| compound | space group | system | functional | remark | result | experiment |
|---|---|---|---|---|---|---|
| monoclinic SnGeS3 | P2_1/c, no. 14 | on the r2SCAN+rVV10 structure | G0W0 from r2SCAN, plus r2SCAN's shift by spin-orbit coupling | - | calculated direct band gap 2.69 eV | band gap = 2.23 eV |
| orthorhombic Sr2CdSbP | Cmc2_1, no. 36 | - | hybrid DFT (HSE06) | - | calculated direct band gap 1.03 eV; calculated energy gap including spin-orbit interaction 0.96 eV; calculated minimum vertical band gap in the presence of SOC 0.96 eV | - |
| LiSrBrCl2 | P21/m | - | hybrid DFT (HSE06) | - | calculated direct band gap 6.54 eV; calculated energy gap including spin-orbit interaction 6.37 eV | - |
| triclinic AgBiVO5 | P-1, no. 2 | - | hybrid DFT (HSE06) | - | calculated direct band gap 1.93 eV; calculated energy gap including spin-orbit interaction 1.85 eV | - |
| rhombohedral Cd2MnPuO6 | R-3, no. 148 | - | hybrid DFT (HSE06) | - | calculated direct band gap 2.49 eV | - |
| Pb4VO5(BO3) | P21/c | - | hybrid DFT (HSE06) | - | calculated direct band gap 4.04 eV; calculated energy gap including spin-orbit interaction 3.78 eV; calculated minimum vertical band gap in the presence of SOC 3.88 eV | - |
| orthorhombic CsAgZnSe2 | Cmme, no. 67 | - | r2SCAN+rVV10 | - | calculated direct band gap 2.35 eV | - |
| monoclinic BiNiO3 | P2_1/c, no. 14 | - | DFT (r2SCAN) | - | calculated direct band gap 0.80 eV | - |
| β-LiGaO2 | - | on the r2SCAN structure | CAM-B3LYP | - | calculated direct band gap 8.25 eV | band gap = 5.2 eV |
| orthorhombic ScAmSe3 | Cmcm, no. 63 | - | hybrid DFT (HSE06) | - | calculated direct band gap 0.26 eV | - |
| monoclinic BaSe2O5 | P2_1/c, no. 14 | - | hybrid DFT (HSE06) | - | calculated direct band gap 4.92 eV | - |
| cubic Pb2SmAl3O8 | Pn-3m, no. 224 | - | hybrid DFT (HSE06) | 4f levels left out | calculated direct band gap 4.38 eV | - |
| monoclinic AgCuF5 | C2/c, no. 15 | - | hybrid DFT (HSE06) | - | calculated direct band gap 2.21 eV | - |
| NiP5O14 | P21/c | - | hybrid DFT (HSE06) | - | calculated direct band gap 0.89 eV | - |
| tetragonal La2Hf2O5Se2 | I4/mmm, no. 139 | - | hybrid DFT (HSE06) | - | calculated direct band gap 2.77 eV; calculated energy gap including spin-orbit interaction 2.60 eV; calculated minimum vertical band gap in the presence of SOC 2.60 eV | - |
| tetragonal Rb2Cu2TiS4 | P4_2/mcm, no. 132 | on the r2SCAN structure | hybrid DFT (HSE06) | - | calculated direct band gap 3.00 eV | - |